Calculations on skippenite (Bi2Se2Te) with HSE06+D3(BJ) yield a calculated band gap of 1.1 eV. As measured, Bi2Se2Te (alloy, R-3m) has a band gap of 0.25 eV (ARPES at 10-80 K). With DFT-HSE06, we obtain for BaHgGeSe4 (space group Ama2) a calculated band gap of 2.1 eV. Measurements on BaHgGeSe4 (Ama2) find a band gap of 2.49 eV (orthorhombic). Calculations on SnZnSe2 (space group R3m) (at 2 GPa) with r²SCAN+D3(BJ) yield a calculated band gap of 0.5 eV. With evGW0@r²SCAN, we obtain for ordered Mg0.5Cd0.5Te (space group P-4m2) ((001) in-plane biaxial strain of +2.4%) a calculated band gap of 2.6 eV. With DFT (LDA), we obtain for tantalum arsenide (space group P-62m) a calculated band gap of 0.0 eV. With DFT-r2SCAN, we obtain for ordered Si0.5Sn0.5 (space group P63mc) ((0001) in-plane biaxial strain of -2%) a calculated band gap of 0.6 eV. With DFT-r2SCAN, we obtain for palladium ditelluride (space group P-3m1) a calculated band gap of 0.0 eV. Experiment gives PdTe2 (P-3m1) a band gap of 0 eV (C6, a metal, no gap). With DD-r²SCANH with spin-orbit coupling, we obtain for CuAlSnSe4 (space group I-4) a calculated band gap of 1.6 eV. When CuAlSnSe4 (tetragonal) is measured, the band gap is 1.9 eV. With AM05, we obtain for Y2Cr2Si3 (space group C2/m) a calculated band gap of 0.0 eV. With r²SCAN+U+rVV10, we obtain for NaW2O2Cl6 (space group Imm2) a calculated band gap of 0.0 eV. With DFT-r2SCAN, we obtain for SrSiO3 (space group P-1) a calculated band gap of 5.3 eV. With DD-r²SCANH with spin-orbit coupling, we obtain for TlInS2-II (space group R-3m) a calculated band gap of 1.4 eV. In experiments on TlInS2 (monoclinic layered, C2/c), the band gap is 2.23 eV (300 K, optical measurements). With DFT-HSE06, we obtain for BaTi2Nb2O6 (space group P4/mmm) a calculated band gap of 0.0 eV. With DFT-r2SCAN, we obtain for PrSb5O12 (space group R-3m) (remark: 4f levels left out) a calculated band gap of 3.9 eV. Calculations on Pb2TeBr2 (space group R-3m) with HISS yield a calculated band gap of 2.4 eV. With HISS, we obtain for ordered Si0.75Ge0.25O2 (space group P-4) a calculated band gap of 8.3 eV.